Calculated properties

## Y2Se2Te in Immm
r²SCAN+SOC results
average volume per atom: 32.2 Å^3/atom

## MnTi3N4 in Pm-3m
r²SCAN results
average volume per atom: 9.4 Å^3/atom

## Ga0.633Mo0.367As in F-43m, random alloy
r²SCAN results
remark: The cell didn't keep the structure that is given, since its atoms moved up to 1.0 Å from their sites, so its values are those of a distorted form
average volume per atom: 22.4 Å^3/atom

## RbMgAsBr3Cl3 in P1, no. 1
BEEF-vdW results
average volume per atom: 33.4 Å^3/atom

## SrTi2Sb2O in P4/mmm, no. 123
r²SCAN results
average volume per atom: 22.2 Å^3/atom

## KLuTe2 in R-3m
GGA-PBEsol results
average volume per atom: 33.2 Å^3/atom

## LaNiO2 in P4/mmm, no. 123, +2.4% uniaxial strain along [001]
HISS results
average volume per atom: 13.4 Å^3/atom

## Mg2InPN4 in I-42m, no. 121
r²SCAN+rVV10 results
average volume per atom: 11.8 Å^3/atom

## MgZrAu in P4/nmm, no. 129
HSE results
average volume per atom: 20.3 Å^3/atom

## PbCdS2 in P3m1, no. 156, at 2 GPa
r²SCAN results
average volume per atom: 28.7 Å^3/atom

## Mn6O7F5 in P1
r²SCAN+U results
average volume per atom: 10.6 Å^3/atom

## Co2AlSi in P4/mmm, no. 123
r²SCAN results
average volume per atom: 10.9 Å^3/atom

## Be5ZnAs2Se3 in Imm2, no. 44
r²SCAN+rVV10 results
average volume per atom: 16.9 Å^3/atom

## SrP in Fm-3m, no. 225
GGA-PBEsol results
average volume per atom: 28.6 Å^3/atom
expt.: SrP (P-62m): volume 28.14 Å³/atom (diffraction)

## Ba8NiPd2 in C2/m
r²SCAN+rVV10 results
average volume per atom: 47.1 Å^3/atom

## Sc2Te3 in R-3c, no. 167
r²SCAN results
average volume per atom: 30.5 Å^3/atom
expt.: Sc2Te3 (Fddd): volume 29.41 Å³/atom (298 K, diffraction)

## Nb8TeSe3 in I4mm
r²SCAN+D3(BJ)-ATM results
average volume per atom: 19.9 Å^3/atom

## NbWS4 in P2/m, no. 10
rVV10 results
average volume per atom: 19.4 Å^3/atom

## YPdPb in P-62m, no. 189
r²SCAN results
average volume per atom: 22.6 Å^3/atom

## La2CuPtO6 in P21/m, no. 11
r²SCAN+U results
average volume per atom: 12.6 Å^3/atom

## CsTbCdSe3 in Cmcm, no. 63
GGA-PBEsol results
average volume per atom: 30.7 Å^3/atom
expt.: volume 31.23 Å³/atom (153 K, diffraction)

## SrSnSeS in Pmm2, no. 25
r²SCAN+rVV10 results
average volume per atom: 28.0 Å^3/atom

## Sr2Rh3Pt in R-3m
r²SCAN results
average volume per atom: 19.1 Å^3/atom

## CaAg3Ga2 in Cmmm, no. 65
GGA-PBEsol results
average volume per atom: 19.0 Å^3/atom

## Mg2Hg3ZnS6 in P3m1, no. 156, at 2 GPa
r²SCAN results
average volume per atom: 23.1 Å^3/atom

## LaNi2Ga2 in I4/mmm, no. 139
optPBE-vdW results
average volume per atom: 18.1 Å^3/atom

## TaZn2In in P4/mmm
r²SCAN results
average volume per atom: 16.5 Å^3/atom

## Sr2TiNbO6 in I4/m, +3% uniaxial strain along [110]
r²SCAN results
average volume per atom: 12.7 Å^3/atom

## InBO2 in P-6m2
r²SCAN+rVV10 results
average volume per atom: 14.6 Å^3/atom

## Cs2OsH7 in C2/c
r²SCAN results
average volume per atom: 17.4 Å^3/atom

## In2Ga2Al3Sb7 in R3m, no. 160
r²SCAN results
average volume per atom: 30.9 Å^3/atom

## La2Pd3InAl4 in P-4m2
r²SCAN results
average volume per atom: 20.6 Å^3/atom